Calculated properties

[DD-r²SCANH with spin-orbit coupling] Se4Te (space group Cc, No. 9): computed band gap Eg = 1.00 eV [experimental value: Te0.2Se0.8 (alloy, P3121): band gap = 1.53 eV (film, transmittance and reflectance)]
[evGW0@r²SCAN] K2PdSe2 (space group Immm, No. 71): computed band gap Eg = 2.46 eV